Crystal & Space group & Case & Method & Remark & Result & lab value \\
\hline
Pb$_{5}$(AsO$_{4}$)$_{3}$Cl & No. 176 & - & DFT (r2SCAN) & - & volume 16.2 Å³/atom & volume = 15.95 Å³/atom (diffraction) \\
BaZn(PO4)F & P21/c & - & DFT (r2SCAN) & - & shear modulus 28 GPa; Young's modulus 71 GPa & - \\
Zr$_{2}$GaC & No. 160 & - & DFT (r2SCAN) & - & electrons per atom (filled shells, Zr 4d) 2.9; band centre from the Fermi level (filled shells, Zr 4d) -2.35 eV; electrons per atom (filled shells, Ga 4s) 1.3; band centre from the Fermi level (filled shells, Ga 4s) -5.61 eV; electrons per atom (filled shells, Ga 4p) 2.2; band centre from the Fermi level (filled shells, Ga 4p) -1.80 eV & - \\
TeSeO$_{4}$ & No. 59 & - & r2SCAN+rVV10 & - & energy above hull 94 meV/atom; cohesive energy 3.62 eV/atom; density 4.84 g/cm³; formation energy with spin-orbit coupling -0.845 eV/atom & TeSeO4 (Cc): density = 4.927 g/cm³ (X-ray diffraction) \\
Ni$_{4}$Pd$_{5}$Ag & No. 123 & - & DFT (r2SCAN) & - & resistivity times mean free path along worst axis 14.1 ×10⁻¹⁶ Ω m²; spin polarisation of current 47 % & - \\
Hf$_{2}$TaWC$_{4}$ & No. 65 & - & hybrid DFT (HSE06) & - & density of states within about 0.2 eV of the Fermi level 0.247 states/eV per atom & - \\
CaSb$_{3}$O$_{4}$Br$_{3}$ & No. 107 & - & r2SCAN+rVV10 shifted to the HSE06 gap & - & theoretical onset above band gap 0.62 eV; onset of direct absorption at 10 per μm 3.65 eV; direct absorption at 589 nm 0.62 per μm; efficiency of an ideal solar cell 0.5 μm thick by direct absorption 13.2 % & - \\
NbRh3 & Pm-3m & - & PBEsol+DMFT & - & largest lasting moment of a d shell in the paramagnet 0.064 μB; largest instantaneous moment of a d shell 1.704 μB; mass enhancement of the quasiparticles 1.148 & - \\
CaCu$_{3}$Ga$_{2}$Ru$_{2}$O$_{12}$ & No. 201 & Ru-99 Mossbauer data & DFT (r2SCAN) & - & isomer shift against Ru metal (Ru) -0.01 mm/s; quadrupole coupling (Ru) -0.02 mm/s; field gradient Vzz (Ru) -0.22 ×10²¹ V/m²; field gradient's asymmetry (Ru) 0.00 & - \\
HgInTeI & No. 156 & - & r2SCAN+rVV10 & - & field gradient Vzz (In) -10.6 ×10²¹ V/m²; field gradient's asymmetry (In) 0.00; quadrupole coupling size (In) 198 MHz; highest NQR line (In) 33.0 MHz; field gradient Vzz (Te) -13.1 ×10²¹ V/m²; field gradient's asymmetry (Te) 0.00 & - \\
Cu2CrS4 & I-42m & - & r2SCAN+rVV10 & - & electron mass (in the ab plane) 2.1 m_e; electron mass (along c) 2.2 m_e & - \\
ScZr3Zn8 & P3m1 & - & DFT (r2SCAN) & - & energy of formation -0.36 eV/atom & - \\
CaMgZnGa & F-43m & - & DFT (r2SCAN) & - & theoretical band gap 0.00 eV & - \\
Ac$_{2}$MnO$_{4}$ & No. 138 & element: O & harmonic phonons (r2SCAN+U, with PBEsol+U's Born charges) & - & root-mean-square displacement of O along one axis at 0 K by r2SCAN+U 0.0655 Å; root-mean-square displacement of O along one axis at 298 K by r2SCAN+U 0.109 Å & - \\
TlMgRuF6 & Cm & - & DFT (r2SCAN) & - & net moment 0.00 μB/atom & - \\
monoclinic La$_{2}$Ti$_{2}$O$_{7}$ & - & - & DFT (r2SCAN) & - & shear modulus 69 GPa; Young's modulus 179 GPa & - \\
VFeIrGa & No. 216 & - & DFT (r2SCAN) & - & bulk modulus 214 GPa & - \\
Ba2TiO4 & P21/c & Cl on O's site, site 4e at 0.14 0.68 0.64 & r2SCAN with HSE06 band edges & further charges may be stable & transition level above valence band (+1/0) 4.35 eV; transition level below conduction band (+1/0) 1.39 eV; transition level above valence band (0/-1) 4.95 eV; transition level below conduction band (0/-1) 0.79 eV & - \\
tetragonal W$_{5}$Si$_{3}$ (101)/rhombohedral GaF$_{3}$ (01-12) stack & - & - & r2SCAN+rVV10 & this method failed a lab check: work of separation & work of separation 1.54 J/m² & - \\
monoclinic V$_{2}$O$_{5}$ (001)/monoclinic HgCdO$_{2}$ (100) stack & - & - & r2SCAN+rVV10 & - & work of separation 0.55 J/m²; shortest distance across 2.41 Å; interface dipole 1.45 eV & - \\
RbKNa$_{2}$Se$_{2}$ & No. 99 & - & DFT (r2SCAN) & - & lowest optical phonon at the zone centre (negative if imaginary) 68.65 cm⁻¹; mean electronic relative permittivity 3.544; long-wavelength refractive index (mean over directions) 1.883; birefringence (extraordinary less ordinary index) -0.003 & - \\
Co2Ni3In & P21/m & - & DFT (r2SCAN) & - & density 9.09 g/cm³; energy above competing phases 44 meV/atom; cohesive energy 4.35 eV/atom; states at Fermi level 0.59 per eV per atom & - \\
LaMoAl4 & Pmma & - & DFT (r2SCAN) & - & density of states within about 0.4 eV of the Fermi level 0.483 states/eV per atom & - \\
ZrCoCuAl & No. 216 & - & DFT (r2SCAN) & - & permittivity at 633 nm (ε1) 1.8; permittivity at 633 nm (ε2) 15 & - \\